CsBi [P4/mmm] by PBEsol → Debye temperature from elastic constants 159.5 K
InGaScAlO6 [R3] by MACE-MPA-0 (machine-learned potential) → Debye temperature from elastic constants 581.7 K
wurtzite InN [P63mc], +4.5% biaxial strain in the (0001) plane by PBEsol → Debye temperature from elastic constants 369.1 K [expt.: unstrained InN (P63mc): Debye temperature 660 K (calorimetric, fit over narrow temperature range, heat capacity Debye fit)]
hexagonal NaCu$_2$ [No. 191] by r2SCAN → Debye temperature from elastic constants 235.3 K
AlB2-type TaB2 [P6/mmm] by PBEsol → Debye temperature from elastic constants 658.0 K [expt.: Debye temperature 545 K]
alpha-titanium [No. 194] by PBEsol → Debye temperature from elastic constants 402.9 K [expt.: Debye temperature 420 K (α, calorimetric)]
cubic K$_4$Br$_3$F [No. 221] by PBEsol → Debye temperature from elastic constants 192.3 K
Lu [P63/mmc] by r2SCAN → Debye temperature from elastic constants 186.9 K [expt.: Debye temperature 184 K (from ultrasonic elastic constants)]
cubic TaWMo$_2$ [No. 216] by PBEsol → Debye temperature from elastic constants 380.8 K
fluorite-type AuGa$_2$ by r2SCAN → Debye temperature from elastic constants 173.1 K [expt.: Debye temperature 196 K (fluorite)]
orthorhombic ordered In$_{0.2}$Ga$_{0.6}$Al$_{0.2}$As [No. 44] by PET-MAD-S 1.6 (machine-learned potential) → Debye temperature from elastic constants 310.5 K
tetragonal TaNb$_2$ [No. 139], on the lattice of TaMo2 by PBEsol → Debye temperature from elastic constants 286.2 K
HfZrCAs [P4/mmm] by r2SCAN → Debye temperature from elastic constants 452.9 K
Tc [Fm-3m] by PBE → Debye temperature from elastic constants 473.5 K [expt.: Tc (hexagonal, P63/mmc): Debye temperature 422 K]
rhombohedral ordered Mg$_{0.5}$Zn$_{0.5}$Te [No. 160] by PBEsol → Debye temperature from elastic constants 198.2 K
rhombohedral AlBNAs [No. 160], -3% biaxial strain in the (0001) plane by PBEsol → Debye temperature from elastic constants 665.3 K
tetragonal HfVCSi [No. 123] by PBEsol → Debye temperature from elastic constants 447.3 K
Ti2CuAl [P4/mmm] by PBEsol → Debye temperature from elastic constants 474.0 K
wurtzite cadmium sulfide [No. 186], at 1.5 GPa by PBEsol → Debye temperature from elastic constants 210.0 K [expt.: CdS (P63mc) at ambient pressure: Debye temperature 216 K (calorimetric, low-temperature limit, T = 0; Mn impurity present)]
hexagonal HfTa$_3$B$_8$ [No. 191] by PBEsol → Debye temperature from elastic constants 669.4 K
hexagonal NiSe [P63/mmc] by PBEsol → Debye temperature from elastic constants 274.5 K
chalcopyrite copper aluminum ditelluride by PBEsol → Debye temperature from elastic constants 242.2 K [expt.: Debye temperature 303 K (chalcopyrite)]
cubic WIrGe$_2$ [No. 225] by r2SCAN → Debye temperature from elastic constants 276.4 K
C54 titanium disilicide [No. 70], at 4 GPa by PBEsol → Debye temperature from elastic constants 754.1 K [expt.: TiSi2 (Fddd) at ambient pressure: Debye temperature 727 K (single crystal, from elastic constants, Hill average of Nakamura's measured single-crystal elastic constants)]
trigonal BeCdSSe [No. 156] by optB86b-vdW → Debye temperature from elastic constants 275.3 K
cubic Na$_4$HI$_3$ [No. 221] by LDA → Debye temperature from elastic constants 194.8 K
rhombohedral ordered Sn$_{0.75}$Si$_{0.25}$O$_2$ [No. 148] by PBE → Debye temperature from elastic constants 592.6 K
La2O2Se [P-3m1] by PET-OMAD-S (machine-learned potential) → Debye temperature from elastic constants 296.3 K
rhombohedral Cd$_2$TiSnO$_6$ [No. 146] by MACE-MPA-0 (machine-learned potential) → Debye temperature from elastic constants 358.1 K
Na2BrF [P4/mmm] by PBEsol → Debye temperature from elastic constants 280.4 K
TiAl3-type TaNi$_3$ by PBEsol → Debye temperature from elastic constants 421.4 K
rhombohedral ordered Ga$_{0.5}$Al$_{0.5}$As [No. 166] by PBEsol → Debye temperature from elastic constants 244.8 K